According to r2SCAN+rVV10, ordered TlTe0.5Se1.5 (C2/c) has an unscreened plasma frequency of 0.29 eV, a √⟨v_F²⟩ of 2.16 ×10⁵ m/s, a plasma frequency along the direction where it is lowest of 0.25 eV and a largest intraband plasma frequency of 0.31 eV.
According to r2SCAN with HSE06 band edges, a crystalline Ir3Ni gate on a-HfO2, with 7 interfacial O atoms per nm² (remark: a learned potential made the glass; doubtful) has a hole injection barrier of 1.97 eV.
At the r2SCAN level, rock salt scandium monosulfide shows a maximum phonon energy of 41 meV.
According to r2SCAN, Pt in dilute solid solution in hafnium palladium antimonide HfPdSb (Pnma) (remark: it replaces Sb; with a chemical potential of -0.64 eV for the replaced atom) has a solution energy relative to the elemental solute of -1.71 eV.
At the r2SCAN level, Er5Si3/Si(111), with interfacial B shows an interfacial energy σ of 0.61 J m-2.
At the r2SCAN level, Sc4CPSe2 (P2/m) (remark: metallic, and in good metals electrons carry most of the heat) shows a B/G of 1.41, a longitudinal wave velocity of 6.85 km/s, a transverse speed of sound of 4.13 km/s, a vm of 4.57 km/s, a T_Debye of 519 K and a minimum lattice contribution to the thermal conductivity of 1.2 W/(m K).
According to r2SCAN with HSE06 band edges, an Y antisite on the Sc site in yttrium scandium nitride YSc5N6 (C2/m) (4g position, fractional coordinates 0, 0.33, 0, growth environment where the defect forms most readily) has a defect formation energy E^f for a mid-gap Fermi level of 0.31 eV.
At the rVV10 level, C5H4N2O2 (P2_1/m) (under an applied pressure of 3 GPa) shows a cell volume per atom of 8.5 Å³ per atom. Measurements on C5H4N2O2 (P21/m) at ambient pressure find a volume of 10.17 Å³/atom (293 K, diffraction).
At the r2SCAN+rVV10 with HSE06 band edges level, the BaMgF4(010)/InGaAs2(112) [zincblende (110)] heterojunction shows an Ev(BaMgF4) - Ev(InGaAs2) of -6.02 eV and an Ec(BaMgF4) - Ec(InGaAs2) of 2.88 eV.
At the r2SCAN level, La5MgIn6 intermetallic (Immm) shows a volume-normalized absorption cross section of a small nanosphere in water (400–700 nm) of 15 μm²/μm³ and a volume-normalized absorption cross section of a small nanosphere in water (700–1350 nm) of 4.3 μm²/μm³.
At the r2SCAN level, double perovskite NbLaCa2O6 shows a cell volume per atom of 13.9 Å³ per atom.
According to r2SCAN, CeZn5 intermetallic (P6/mmm) has a density of states at the Fermi level of 0.40 per eV per atom.
At the r2SCAN level, TaRhIr intermetallic (P6_3/mmc) (remark: metallic, and in good metals electrons carry most of the heat) shows a B/G of 2.71, a longitudinal wave velocity of 5.05 km/s, a transverse speed of sound of 2.51 km/s, a vm of 2.82 km/s, a T_Debye of 339 K and a minimum lattice contribution to the thermal conductivity of 0.91 W/(m K).
According to HSE06, the copper indium aluminum telluride Cu2InAlTe4 (I-4) has a formation energy from the elements of -0.47 eV atom⁻¹.
According to r2SCAN+rVV10, the thallium actinium scandium selenide Tl3Ac2ScSe6 (C2/m) has an energy above hull (E_hull) of 51 meV/atom, a cohesive energy of 4.48 eV atom⁻¹, a D_calc of 7.07 g/cm³ and an energy of formation including the spin-orbit interaction of -1.510 eV atom⁻¹.
According to PET-MAD-S 1.6 (machine-learned potential), SrCaZnAs2 (Cmc21) has a formation energy from the elements of -1.20 eV atom⁻¹.
At the HSE12 level, the (11-20) surface plane of calcium zinc germanide CaZnGe (P6_3/mmc) (8.5 Å thick) shows a VBM depth below vacuum of 3.84 eV.
At the r2SCAN level, VPd5 intermetallic (Amm2) shows a cell volume per atom of 14.7 Å³ per atom.
According to r2SCAN+rVV10, the europium indium phosphide Eu3In2P4 (Pnnm) has a Vzz(In) of -3.05 ×10²¹ V/m², an indium electric field gradient (EFG) asymmetry parameter of 0.65, a magnitude of the In quadrupole coupling constant of 57.0 MHz and a highest In NQR frequency of 9.16 MHz.
At the r2SCAN level, Mg3TiNi2 intermetallic (Fd-3m) shows a λ × mean-squared phonon energy from r2SCAN (SOC correction included, if any) of 122 meV² and a logarithmically averaged phonon energy ħω_log of 22.9 meV.
At the r2SCAN+SOC level, HfFe4B2 (P42/mnm) shows a m_orb(Fe) for M ∥ c of 0.054 μ_B and a m_orb(Fe) for M ∥ a of 0.049 μ_B.
According to r2SCAN shifted to the HSE06 gap, Pa2Rb2O5F2 (I4/mmm) has an ordinary-ray index of refraction at a wavelength of 589 nm of 1.81 and a refractive index nc at 589 nm of 1.72.
According to HSE06+BSE, V2FeBaAgNaO8 (P3m1) (+1% equibiaxial strain in (0001)) (remark: doubtful: a missing or small moment may come from starting with too little spin, or none) has an optical gap (lowest bright exciton) of 2.581 eV.
At the r2SCAN level, Ta3W5 intermetallic (P4/mmm) shows a CIELAB lightness L* of 79, a color coordinate a* of 1, a CIELAB b* of 2 and a chroma (C*ab) of 3.